Computed values

compound; symmetry; case; theory; remark; calculated direct gap Eg,dir [eV]; observed
wurtzite GaN; P63mc; +1% biaxial strain in the (10-10) plane; DD-r²SCANH; -; 3.337; unstrained GaN (wurtzite, P63mc): band gap = 3.5 eV
OsSn; P2_13; -; WC; doubtful: the gap is so narrow that the bands may be crossed or inverted; 0.192; -
Ge4Zn2O4Br3Cl; P1; under an applied pressure of 4 GPa; HSE06; -; 3.132; -
LiScSn2O6; R3; -; ωB97X; -; 9.396; -
Zn7BeSe7Te; P3m1; -; revPBE0; -; 2.216; -
AgAlCl3Br; P1; lattice fixed to that of AgGaCl3Br; HISS+SOC; -; 5.753; -
MgCd2Se2Te; P3m1; (11-20) face, 4.4-Å-thick slab; HSEsol; -; 3.109; -
LiIn4F5; I4/m; -; r²SCANh+SOC; -; 1.414; -
CdZn5SSe5; Cm; sheared by +1.2% between the [001] and [010] axes; r2SCAN; -; 1.752; -
TiSnTe4; Cmc2_1; lattice fixed to that of HfSnTe4; vdW-DF2; -; 0.250; -
Fr2NaGaF6; Fm-3m; lattice fixed to that of Fr2NaInF6; LDA+SOC; -; 5.016; -
ZnS2C2O6F6; R-3; -; LDA; -; 6.030; -